{"formula": "antifluorite Li2Se", "case": "at 2 GPa", "measured": "Li2Se (Fm-3m) at ambient pressure: volume 18.05 Å³/atom (diffraction)", "xc": "vdW-DF-cx", "cell volume per atom [A^3/atom]": 17.3}
{"formula": "GaSeBr", "sg": "P3m1", "xc": "r²SCAN+rVV10", "conduction-band effective mass [m0]": 0.19}